PET-OMat-S (machine-learned potential) gives PbSn in R-3m (-1% uniaxial deformation along [1-100]) a volume of 40.1 Å3/atom.
DFT-r2SCAN gives YHf₄S₈ in R-3m an interband contribution to ε2 at 3 eV of 11 and an interband contribution to ε2 at 5 eV of 3.9.
DFT-r2SCAN gives Nd3Au6Sn5 in Pmmn a formation energy of -0.66 eV atom⁻¹.
r²SCAN+U predicts that Cu₂InRuO₆ in C2/c has a magnitude of the In quadrupole coupling constant of 154 MHz, a frequency of the uppermost In NQR line of 25.7 MHz, a ruthenium electric field gradient (Vzz) of -6.46 ×10²¹ V/m², an electric field gradient asymmetry η at the ruthenium nucleus of 0.96, a magnitude of the Ru quadrupole coupling constant of 71.9 MHz and a frequency of the uppermost Ru NQR line of 19.1 MHz.
DFT-HSE06 predicts that Ca2NiIrO6 in P21/c has a calculated smallest direct band-gap energy Eg,dir of 1.86 eV.
Boltzmann equation in r²SCAN+U predicts that Hg₂Mn₃O₈ in C2/m (remark: without scattering by spins) has a κ_lat anisotropy ratio (max/min) at room temperature from BTE calculations using r2SCAN with a Hubbard U correction of 1.79, a r2SCAN+U phonon thermal conductivity at room temperature in the direction of poorest heat conduction of 3.98 W/(m·K) and a directionally averaged κL at room temperature (BTE, r2SCAN+U) of 5.30 W/(m·K).
DFT-r2SCAN predicts that Rh₂CrSb in I4/mmm has a DOS at the Fermi level (SOC included) of 0.55 per eV per atom.
r²SCAN shifted to the HSE06 gap predicts that Na₂LaPuS₄ in P2/m has a refractive index at 589 nm nearly normal to the bc plane of 2.14, a n at 589 nm along the indicatrix axis 3° from the crystallographic c axis of 2.35 and an index of refraction for b-polarized light (589 nm) of 2.40.
DFT-r2SCAN gives Ti₃Pd₄Zn₂ in C2/m a formation energy of -0.53 eV atom⁻¹.
DFT-PBEsol gives NiCo₂Si₂ in P3m1 a bulk resistivity at room temperature of 16.5 uOhm cm.
DFT-HSE06 gives Ta3Mo5 in Im-3m an average DOS within approximately ±0.2 eV of the Fermi level of 0.418 states/eV per atom.
DFT-r2SCAN gives a-Si₀.₄₂Y₀.₄La₀.₁₈OxNy (N/(N+O) = 0.22) (remark: a learned potential made the glass) a per-atom formation energy of -2.976 eV atom⁻¹.
DFT-r2SCAN gives Ca₂SiO₄ in P2₁/m a shear modulus μ of 42.1 GPa, a Young's modulus E of 112 GPa, a Poisson's ratio of 0.33, a ρ of 3.12 g/cm³, a bulk modulus under hydrostatic loading of 102 GPa and an A^U of 3.5. Experiment gives Ca2SiO4 (P21/c) a bulk modulus of 103 GPa (powder). Experiment gives Ca2SiO4 (larnite (β), P21/c) a density of 3.28 g/cm³ (measured specific gravity). Experiment gives Ca2SiO4 (phase not stated) a Young's modulus of 140 GPa.
DFT-r2SCAN gives Ti₁₅Mn₈Co₈Ga in I4mm a shear modulus μ of 83 GPa and a Young's modulus E of 214 GPa.
DFT-r2SCAN predicts that W₂Ir₃Ru₃ in P-3m1 has a single-crystal elastic constant C33 of 724.7 GPa, a single-crystal elastic constant C44 of 191.7 GPa, a Poisson's ratio (Hill) of 0.250, a polycrystalline longitudinal sound velocity of 5.973 km/s, a vt (polycrystal) of 3.449 km/s and a Debye temperature (elastic) of 470.5 K.
r²SCAN+U predicts that Ba₃UHf₂O₉ in P-3m1 has a convex hull distance ΔE_hull of 20 meV atom⁻¹ and a ρ of 8.17 g/cm³.